Computed values

## β-HgS (F-43m)
DFT-PBEsol results
remark: doubtful
mean coefficient of linear thermal expansion at T = 300 K: 2.837 10⁻⁶/K
thermodynamic Grüneisen parameter γth at 300 K: 0.336
lab value: linear thermal expansion coefficient 7.7 10⁻⁶/K (zincblende, 300 K)

## Sn3Si5 (P-43m)
DFT-PBEsol results
remark: doubtful
mean coefficient of linear thermal expansion at T = 300 K: 3.975 10⁻⁶/K

## cubic HgTe (F-43m)
DFT-PBEsol results
remark: doubtful
mean coefficient of linear thermal expansion at T = 300 K: 5.621 10⁻⁶/K
lab value: linear thermal expansion coefficient 4 10⁻⁶/K

## zincblende AlSb, P = 4 GPa
DFT-PBEsol results
remark: doubtful
mean coefficient of linear thermal expansion at T = 300 K: 0.726 10⁻⁶/K
lab value: AlSb (F-43m) at ambient pressure: linear thermal expansion coefficient 4.2 10⁻⁶/K (300 K)

## α-MgH2 (P42/mnm)
DFT (LDA) results
remark: doubtful
mean coefficient of linear thermal expansion at T = 300 K: 3.355 10⁻⁶/K
linear thermal expansion coefficient perpendicular to the c axis at 300 K: 1.815 10⁻⁶/K
thermodynamic Grüneisen parameter γth at 300 K: 0.264

## carobbiite (KF), P = 15 GPa
DFT-PBEsol results
remark: doubtful
mean coefficient of linear thermal expansion at T = 300 K: 8.251 10⁻⁶/K
thermodynamic Grüneisen parameter γth at 300 K: 0.981
lab value: KF (Fm-3m) at ambient pressure: linear thermal expansion coefficient 34.8 10⁻⁶/K (300 K), Grüneisen parameter 1.45 (298 K, thermal expansion)